DFT results

TlGeIBr2 (space group Cm)
functional: optB86b-vdW
calculated bandgap: 0.7 eV

hcp Ag (space group P63/mmc), +1% biaxial strain in the (0001) plane, other dimensions held
functional: EAM (force field)
lowest q = 0 optical phonon frequency ν_opt (minus sign if imaginary): 77.39 1/cm

HfReBeB (space group #38)
functional: DFT-r2SCAN
formation energy ΔE_cp relative to the most competing phases: 58 meV/atom
D(E_F): 0.09 per eV per atom

TiVSiC (space group #164)
functional: r2SCAN, from the optical spectrum
ħω_p (Drude): 3.99 eV

Rb2CaHf3O8 (space group #166)
functional: DFT-r2SCAN
mean atomic volume: 18 Å³/atom

rock-salt TiC
functional: DFT-r2SCAN
ρ: 4.91 g/cm³
E_coh per atom: 7.12 eV per atom
D(E_F): 0.13 per eV per atom
experiment: density 4.91 g/cm³ (293 K), cohesive energy 7.3 eV per atom (rock salt)

Ga2AlP2N (space group #119)
functional: DFT-PBEsol
lowest q = 0 optical phonon frequency ν_opt (minus sign if imaginary): 108.6 1/cm

Na2Pt2B (space group P4/mbm)
functional: DFT-r2SCAN
ρ: 9.29 g/cm³
formation energy ΔE_cp relative to the most competing phases: -68 meV/atom
E_coh per atom: 4.36 eV per atom
D(E_F): 0.15 per eV per atom

RbBe2CN3 (space group Pmma)
functional: r2SCAN+rVV10
mean atomic volume: 14 Å³/atom

Al(OH)3 (space group P-1)
functional: r2SCAN+D4
ρ: 2.54 g/cm³
formation energy ΔE_cp relative to the most competing phases: 19 meV/atom
experiment: density 2.42 g/cm³ (nordstrandite)

HfWO4 (space group Cmmm), -3% uniaxial strain along [001]
functional: DFT-PBE
mean atomic volume: 12 Å³/atom

1T-SnSeS, temperature: 600, doping: 20
functional: DFT-r2SCAN
electron m*_cond at n = 10²⁰ cm⁻³ and 600 K: 0.46 m₀
Fermi surface complexity factor at 600 K for an electron concentration of 10²⁰ cm⁻³: 6.0
n-type PF_max (best axis, 600 K, τ = 10 fs): 61.5 μW/(cm K²)
p-type conductivity mass at 600 K and a doping level of 10²⁰ cm⁻³: 1.52 m₀
complexity factor (p-type, 10²⁰ carriers/cm³, 600 K): 2.6
p-type PF_max (best axis, 600 K, τ = 10 fs): 40.9 μW/(cm K²)

LaMg2Ni (space group #63)
functional: DFT-r2SCAN
incompressibility: 53 GPa

Ti2CuGa (space group #123)
functional: DFT-PBE
D(E) averaged from about 0.2 eV below to about 0.2 eV above E_F: 0.917 states/eV per atom

AcAuN (space group #12)
functional: r2SCAN+rVV10
ρ: 11.09 g/cm³
formation energy ΔE_cp relative to the most competing phases: 161 meV/atom
E_coh per atom: 4.97 eV per atom
D(E_F): 0.11 per eV per atom

GaNbO4 (space group #12), gap: G0W0
functional: the Bethe-Salpeter equation (on r2SCAN's bands, from G0W0's gap)
calculated optical gap (first bright exciton, based on the G₀W₀ band gap): 5.18 eV

RbNiGeO4 (space group #11)
functional: DFT-r2SCAN
magnetization M: 0.1 μB/atom

TiPdGe (space group #189), (10-10)-oriented surface, 18.9-Å-thick slab
functional: DFT-PBEsol
D(E) averaged from about 0.2 eV below to about 0.2 eV above E_F: 0.513 states/eV per atom

Tc2CoBe3 (space group P63/mmc)
functional: DFT-r2SCAN
ρ: 7.80 g/cm³
formation energy ΔE_cp relative to the most competing phases: -22 meV/atom
E_coh per atom: 5.11 eV per atom
D(E_F): 0.48 per eV per atom

NiB (space group #225)
functional: DFT-PBE
ΔH_f: 0.3 eV per atom
experiment: NiB (Cmcm): formation enthalpy -46 kJ/mol (quoted from thermochemical reference data)

AlSe (space group #12), isolated sheet, thickness 1 layer
functional: r2SCAN+D3(BJ)
energy of cleavage: 0.2 J/m2

MgGeSe3 (space group #148)
functional: DFT-PBEsol
remark: without LO-TO splitting
maximum zone-center phonon frequency (no LO-TO splitting): 262 1/cm

LaAuPb (space group #216)
functional: DFT-r2SCAN
ΔH_f: -0.9 eV per atom

LiGaGeSe4 (space group #82)
functional: DFT-HSE06
calculated bandgap: 2.8 eV

LiRh (space group #187)
functional: DFT-r2SCAN
ρ: 6.95 g/cm³
E_coh per atom: 3.68 eV per atom
D(E_F): 0.54 per eV per atom

Nb2NS2 (space group #164), wavelength: 633, thickness: 10
functional: DFT-r2SCAN
lowest principal plasma energy: 1.08 eV
R(633 nm): 44 %
plasmonic figure of merit −ε′/ε″ at 633 nm: 0.00
lightness index L*: 70
CIELAB a*: 4
b* value: -2

NiRhAl (space group P3m1)
functional: MACE-MPA-0 (machine-learned potential)
ΔH_f: -0.4 eV per atom

GaAsCl (space group #164)
functional: r2SCAN+rVV10
exfoliation energy: 10.4 meV/Å^2

Li2MgSiS4 (space group #62)
functional: DFT-r2SCAN
calculated direct gap E_g^dir: 3.75 eV

BaCu3V2O8(OH)2 (space group #12)
functional: DFT-r2SCAN
ρ: 4.69 g/cm³
formation energy ΔE_cp relative to the most competing phases: -5 meV/atom
E_coh per atom: 4.98 eV per atom
experiment: BaCu3V2O8(OH)2 (vesignieite): density 4.682 g/cm³ (single crystal, calculated specific gravity, X-ray cell)

YbHBr (space group #129)
functional: DFT-r2SCAN
ρ: 7.13 g/cm³
formation energy ΔE_cp relative to the most competing phases: -26 meV/atom
E_coh per atom: 3.38 eV per atom

AlB2N3 (space group #119), -1.6% equibiaxial strain in (001)
functional: PBE+D3(BJ)
CBM effective mass: 0.44 m₀